Calculated properties

When PdSnS (Pca21) is calculated with HSE06 + SOC, the undoped Seebeck coefficient (c, 300 K) is -412 μV/K, the undoped Seebeck coefficient (c, 600 K) is -229 μV/K and the undoped Seebeck coefficient (c, 900 K) is -169 μV/K.

When GeTiS2Se2 (P3m1) is calculated with rVV10, the lowest optical phonon at the zone centre (negative if imaginary) is 14.77 cm⁻¹.

We ran GGA-PBEsol on InGe (F-43m) and found that its volume is 28.4 Å³/atom.

We ran r2SCAN+rVV10 on beta-K2Hg3Ge2S8 and found that its volume is 25.6 Å³/atom. Experiment gives it a volume of 25.76 Å³/atom (293 K, diffraction).